Computed values

Calculations on rhombohedral Ag6ZnF8 [R-3, No. 148] with DFT-r2SCAN yield a high-frequency dielectric constant ε_∞ of 3.75, an ionic dielectric constant ε_ion of 7.98, a refractive index n of 1.94, a birefringence Δn of 0.067, a below-bandgap Fresnel reflectance of 0.102 and an optical polarizability of 23.5 Å³ per formula unit.
Calculations on a neutral W vacancy in trigonal CoNiW2P4 [P-3m1, No. 164] (32 atoms/cell) with PBEsol+DMFT yield a largest long-lived d-shell local moment in the paramagnetic state of 0.076 μ_B and a largest unscreened (instantaneous) d-shell local moment of 1.318 μ_B.
Calculations on tetragonal Co3Pt [I4/mmm, No. 139] with DFT-r2SCAN yield a bare intraband plasma frequency ħω_p of 6.48 eV, a lowest unscreened intraband plasma energy over electric-field directions of 6.40 eV, a plasmonic quality factor −ε_1/ε_2 at 633 nm of 0.39, an absorptance averaged over the solar spectrum in the opaque limit of 30 %, a fraction of daylight transmitted by a 10-nm-thick film of 19 % and a spectral width of the indefinite-permittivity range of 0.00 eV.
Calculations on tetragonal HfGeO4 [I-4m2, No. 119] with DFT-PBEsol (remark: doubtful) yield a harmonic average of the effective mass of holes over crystal directions of 3.761 m_e.
With r²SCAN+rVV10, we obtain for PdNTe [P21/c] (remark: metallic, and in good metals electrons carry most of the heat) a B/G ratio of 2.51, a longitudinal sound velocity of 2.33 km/s, a shear-wave speed c_s of 1.19 km/s, an average speed of sound of 1.33 km/s, a T_Debye of 141 K and a lower limit of lattice thermal conductivity of 0.33 W/(m·K).
Calculations on tetragonal Cu2NiSn [P4/mmm, No. 123] (-4.5% axial strain along [110] at fixed cross-section) with CHGNet 0.3.0 (machine-learned potential) yield a lowest zone-center optical phonon frequency (negative if imaginary) of 85.52 cm⁻¹.
With HSE06 + SOC, we obtain for the GaAs/Al0.1875Ga0.8125As0.75P0.25 heterojunction (substrate: GaAs(001)) an E_c(Al0.1875Ga0.8125As0.75P0.25) - E_c(GaAs) of 0.249 eV, an E_v(GaAs) - E_v(Al0.1875Ga0.8125As0.75P0.25) of 0.179 eV, a computed energy gap of GaAs of 1.304 eV and a computed energy gap of Al0.1875Ga0.8125As0.75P0.25 of 1.731 eV.
Calculations on RbIn3S5 [P2/m] (wavelength: 355, thickness: 2000, diameter: 50, bias: 3, gap: HSE06, bands: hse06) with AMSET (on HSE06's bands) yield an electron drift mobility in the photodiode of 22.6 cm²/(V s) and a photodiode hole mobility μ_h of 5.7 cm²/(V s).
With DFT-r2SCAN, we obtain for the (101) surface of CrTaF6 [I4/mmm] (ending in 2 F over F and, on the other side, ending in Cr over 2 F) an averaged surface energy E_surf of 0.35 J m-2 and a half the trace of the mean surface stress tensor (tensile positive) of 0.4 N/m.
Calculations on monoclinic Ca3Si2As4 [P2_1/c, No. 14] with r²SCAN shifted to the HSE06 gap yield a zero-frequency electronic refractive index of 3.03, a high-frequency dielectric constant ε_∞ of 9.20, an index of refraction at 589 nm of 3.66, an optical birefringence (λ → ∞) of 0.178, a birefringence at 589 nm of 0.340 and a photon energy hν at the 1 per micron onset of direct absorption of 2.03 eV.
Calculations on rhombohedral CrF3·9H2O [R3, No. 146] with r²SCAN+U+rVV10 yield a B/G ratio of 6.44, a longitudinal sound velocity of 4.98 km/s, a shear-wave speed c_s of 1.79 km/s, an average speed of sound of 2.03 km/s, a T_Debye of 295 K and a lower limit of lattice thermal conductivity of 1.1 W/(m·K).
Calculations on tetragonal BaMg2Sn2O7 [I4/mmm, No. 139] with DFT-r2SCAN yield a wavenumber of the highest-lying longitudinal polar phonon of 776 cm⁻¹.
Calculations on VFeRh4Zn2 [P4/mmm] with DFT-r2SCAN yield a magnetic moment of 0.63 μB/atom.
With r²SCAN+rVV10, we obtain for hexagonal TiTa4Se2S6 [P6_3/mmc, No. 194] a formation energy of -1.32 eV/atom.
With DFT-r2SCAN, we obtain for orthorhombic AuSi [Cmcm, No. 63] an elastic modulus c11 of 41.1 GPa, an elastic modulus c12 of 76.1 GPa, an elastic modulus c13 of 37.7 GPa, an elastic modulus c22 of 222 GPa, an elastic modulus c23 of 87.5 GPa and an elastic modulus c33 of 231 GPa.
With SevenNet-l3i5 (machine-learned potential), we obtain for Nb7Pt [R-3m] a VRH shear modulus G of 23.42 GPa, a Young's modulus E in the Hill approximation of 67.43 GPa, a stiffness matrix element C11 of 215.9 GPa, a stiffness matrix element C12 of 164.3 GPa, a stiffness matrix element C13 of 174.7 GPa and a stiffness matrix element C33 of 212.5 GPa.
Calculations on orthorhombic SiTe2 [Ibam, No. 72] with r²SCAN+rVV10 yield an elastic modulus c44 of 4.6 GPa, an elastic modulus c55 of -0.3 GPa and an elastic modulus c66 of 13.5 GPa.
With r²SCAN+U, we obtain for La2CoGaO6 [R-3] a size of the Co NMR quadrupolar coupling C_Q of 3.67 MHz, a highest-frequency Co NQR line of 0.785 MHz, a principal EFG component V_zz at the Ga site of 0.51 ×10²¹ V/m², an asymmetry parameter of the electric field gradient at Ga of 0.02, a size of the Ga NMR quadrupolar coupling C_Q of 2.12 MHz and a highest-frequency Ga NQR line of 1.06 MHz.
With DFT-HSE06, we obtain for As on the Si site in amorphous Hf2Si2N2O5 (remark: this method failed its lab check in oxides; a learned potential made the glass) a σ[ε(+1/0)] over sites, level referenced to the VBM of 0.58 eV, a σ[ε(0/-1)] over sites, level referenced to the VBM of 0.32 eV and a σ[ε(+1/-1)] over sites, level referenced to the VBM of 0.43 eV.
Calculations on cubic perovskite LaAlO3 with evGW0@r²SCAN (remark: doubtful: the result may have an error that comes from the set-up or the analysis) yield a photon energy at which the absorption coefficient reaches 10 μm⁻¹ of 6.347 eV, an index of refraction at 193 nm of 2.720 and an absorption index k at 193 nm of 0.201. As measured, LaAlO3 (R-3c) has a refractive index of 2 (at 1240 nm, spectroscopic ellipsometry).
With an optimally tuned hybrid (PBE-based, with a spin-orbit correction), we obtain for monoclinic As2Se3 [C2/m, No. 12] a computed difference between the minimum direct gap and the fundamental gap with the optimally tuned hybrid functional of 0.02 eV.
Calculations on tetragonal HfTi4Cu [P4/mmm, No. 123] with DFT-r2SCAN yield a reflectance (λ = 450 nm) of 47 %, a reflectance (λ = 550 nm) of 58 %, a reflectance (λ = 633 nm) of 61 % and a reflectance (λ = 650 nm) of 62 %.
With DFT-r2SCAN, we obtain for tetragonal BaLaZr3Ru2SnSe [P4/nmm, No. 129] a formation energy of -1.04 eV/atom.
Calculations on tetragonal Gd2CoZnAs2O2 [P-4m2, No. 115] with DFT-HSE06 yield a computed minimum direct energy gap of 1.80 eV.
Calculations on the (001) surface of monoclinic AlNbO4 [C2/m] (ending in O over AlO) with DFT-r2SCAN yield a tensile surface stress τ averaged over in-plane directions of 3.0 N/m.
With r²SCAN+rVV10, we obtain for orthorhombic Rb2Ni3Te4 [Fmmm, No. 69] a Rb 4p orbital occupancy per atom of 6.0, a centroid of the occupied Rb 4p PDOS (E_VBM = 0) of -12.19 eV, a Ni 3d orbital occupancy per atom of 9.0, a centroid of the occupied Ni 3d PDOS (E_VBM = 0) of -1.65 eV, a Te 5s orbital occupancy per atom of 1.8 and a centroid of the occupied Te 5s PDOS (E_VBM = 0) of -11.71 eV.
With r²SCAN+rVV10, we obtain for a (103)-oriented surface of tetragonal AgCuCdSiTe4 [I-4, No. 82] (remark: may be polar) a specific surface energy of 0.50 J m-2.
With PET-OMat-S (machine-learned potential), we obtain for C15 NbCr2 [Fd-3m, No. 227] (uniaxial strain ε = +1.6% along [001]) (remark: without LO-TO splitting) an ω_max(Γ) of 386 cm⁻¹.
Calculations on cubic Hf3Pb [Pm-3m, No. 221] with HISS yield a DOS within ~0.2 eV of E_F of 0.575 states/eV per atom and an average band velocity magnitude at E_F of 4.027 10⁵ m/s.
Calculations on tetragonal CaLaPd5Sn2 [P4/mmm, No. 123] with DFT-r2SCAN yield an imaginary part of the interband dielectric function at 3 eV of 8.5 and an imaginary part of the interband dielectric function at 5 eV of 6.2.
With DFT-r2SCAN, we obtain for Ag2ScAsSe4 [Imma] a band gap E_g neglecting spin-orbit coupling (r2SCAN) of 0.09 eV.
Calculations on rhombohedral AuTaCl6 [R-3, No. 148] with SevenNet-0 (machine-learned potential) yield a lowest zone-center optical phonon frequency (negative if imaginary) of -26.79 cm⁻¹.